Ga5P3Se2S (space group Pmm2, no. 25), at 300 K by DFT-r2SCAN -> percentage ratio of third-order to harmonic forces under classical thermal sampling 16, four-phonon percentage of the total scattering rate of heat-carrying phonons 13, tunnelling contribution as a percentage of thermal conductivity 1
SrAg4In4 (space group I4/m, no. 87) by DFT-r2SCAN -> ρ × λ (worst axis) 23.3 ×10⁻¹⁶ Ω m²
Cr (110) [Im-3m] on ScB12 (110) [Fm-3m] by r2SCAN+rVV10 -> ideal work of separation (W_sep) 4.69 J/m^2, shortest nearest-neighbor distance across the interface 2.06 Å, ΔΦ (Cr relative to ScB12) -0.75 eV
Fe6NiIr (space group P4/mmm, no. 123) by DFT-r2SCAN -> mean Bader charge on iron atoms 0.28 e, mean Bader charge on nickel atoms -0.41 e, mean Bader charge on iridium atoms -1.25 e
Zr2MoAg (space group P4/mmm, no. 123) by PBEsol+DMFT -> largest long-lived d-shell local moment in the paramagnetic state 0.097 μB, largest instantaneous d-shell magnetic moment 1.710 μB, m*/m_band 1.036
Rh5Ge2Si (space group Pbam, no. 55) by DFT-r2SCAN -> magnetic moment 0.00 μB per atom
Na2LaPuO6 (space group P21/c, no. 14) by r2SCAN+U -> La NQCC (absolute value) 44.3 MHz, La NQR frequency ν_NQR (highest line) 8.72 MHz
BSF (space group P21/m, no. 11) by r2SCAN+rVV10 -> dE_g/dP -17.7 meV/GPa, calculated dE_g/d ln V 0.26 eV, calculated logarithmic volume derivative of the minimum direct bandgap -0.04 eV, bulk modulus of elasticity 14.6 GPa
Ba8As3NI4 (space group R-3m) by r2SCAN+rVV10 -> N NQCC (absolute value) 0.301 MHz, N NQR frequency ν_NQR (highest line) 0.226 MHz
Ba2Si3O8 (space group P21/c, no. 14), substitutional Al on the Si site (Al_Si), site 4e at 0.47 0.68 0.31, in the growth that favours it most by r2SCAN with HSE06 band edges -> ΔEf(q = +1) with the Fermi energy at the VBM 3.04 eV, ΔEf(q = 0) with the Fermi energy at the VBM 2.27 eV, ΔEf(q = -1) with the Fermi energy at the VBM 3.52 eV
ZrTiC (space group Imma, no. 74), wavelength: 633, thickness: 10 by DFT-PBEsol -> a* − b* -2.2
CuAl5Te8 (space group C2, no. 5), at 300 K by r2SCAN+rVV10 -> phonon thermal conductivity along the a axis 5.3 W m-1 K-1, phonon thermal conductivity along b 5.5 W m-1 K-1, κL,c 5.5 W m-1 K-1
Li3SmBi2 (space group P-3m1) by DFT-r2SCAN -> Sm 5d orbital occupancy per atom 2.0, Bi 6s orbital occupancy per atom 1.7, Bi 6s-band center vs. EF (occupied states) -11.06 eV, Bi 6p orbital occupancy per atom 4.3, Bi 6p-band center vs. EF (occupied states) -2.54 eV
BaCaMg2Ni (space group P4/mmm) by DFT-r2SCAN -> real part of the dielectric constant at a wavelength of 633 nm -0.61, imaginary part of the relative permittivity at 633 nm 16
Sr2Nb2O7 (space group C2/m), (110) surface, 5.6 Å film by DFT-PBEsol -> calculated minimum direct band gap 3.949 eV [measured: bulk Sr2Nb2O7 (layered perovskite, Cmc21): band gap 3.9 eV]
diamond-cubic Ge (space group Fd-3m, no. 227), H-In pair (H_i–In_Ge) by DFT-HSE06 -> pairing energy for Fermi level at the valence band maximum (positive if bound) 0.66 eV, pairing energy for Fermi level in the middle of the gap (positive if bound) 0.66 eV, pairing energy for Fermi level at the conduction band minimum (positive if bound) 0.06 eV, pairing energy for neutral pair from neutral constituents (positive if bound) 1.33 eV
CsLiUCl5 (space group C2/c) by DFT-HSE06 -> calculated min. direct gap 3.10 eV
CaRuF5 (space group P21/c) by DFT-HSE06 -> maximum absolute site-projected moment within Ru spheres 0.64 μB
CdHgS2 (space group C2) by SCAN+rVV10 -> calculated band-gap energy 0.98 eV
Cu(CO)(HSO4) (space group P21/c) by r2SCAN+SOC -> Eg (r2SCAN+SOC) 3.63 eV
Ti2IrPdGa2 (space group P-6m2, no. 187) by DFT-r2SCAN -> Pd NQCC (absolute value) 160 MHz, Pd NQR frequency ν_NQR (highest line) 48.1 MHz
Sr2YF8 (space group P-1, no. 2) by DFT-r2SCAN -> bulk modulus B0 58 GPa
Dy2NiAs2 (space group P63/mmc) by DFT-r2SCAN -> average Bader volume per Dy atom 16.4 Å3, average Bader volume per Ni atom 15.1 Å3, average Bader volume per As atom 27.1 Å3
Ti3NiIr2In2Al (space group Amm2, no. 38) by DFT-r2SCAN -> elastic constant C44 69.9 GPa, elastic constant C55 97.7 GPa, elastic constant C66 87.9 GPa
Cs2AsF5 (space group I4mm), (100) surface, 16.5 Å film by DFT-PBEsol -> surface electron affinity (EA) 1.72 eV
β-SiB3, substitutional N on the Si site (N_Si), site 8i at 0.23 0.25 0.56 by r2SCAN with HSE06 band edges (remark: further charges may be stable) -> number of singly occupied orbitals in the 0 charge state 1, number of singly occupied orbitals in the -1 charge state 0.00
ZrCu4Zn4 (space group I4/mmm, no. 139) by DFT-r2SCAN -> enthalpy of formation -0.07 eV atom⁻¹
Ti6PdSn (space group Pm-3, no. 200), substitutional Zr on the Ti site (Zr_Ti), 1 in 24 by DFT-r2SCAN -> DOS within ~0.4 eV of EF 1.114 states/eV per atom
orthorhombic TiPd martensite, +1.2% biaxial strain in the (100) plane by HSE12 -> cell volume per atom 15.5 A^3/atom [measured: unstrained TiPd (Pm-3m): volume 16.08 Å³/atom (diffraction)]
AgTi2(PO4)3 (space group R-3c) by DFT-r2SCAN -> a-axis thermal pressure coefficient at room temperature -0.76 MPa/K, b-axis thermal pressure coefficient at room temperature -0.76 MPa/K, thermal pressure coefficient along the c axis at room temperature 1.2 MPa/K
Hf3Ge (110) [P42/n] on RuO2 (100) [P42/mnm] by r2SCAN+rVV10 -> ideal work of separation (W_sep) 6.30 J/m^2, shortest nearest-neighbor distance across the interface 1.99 Å, ΔΦ (Hf3Ge relative to RuO2) -1.88 eV
BaNiAlSi2 (space group P3m1, no. 156) by DFT-r2SCAN -> magnetic moment 0.00 μB per atom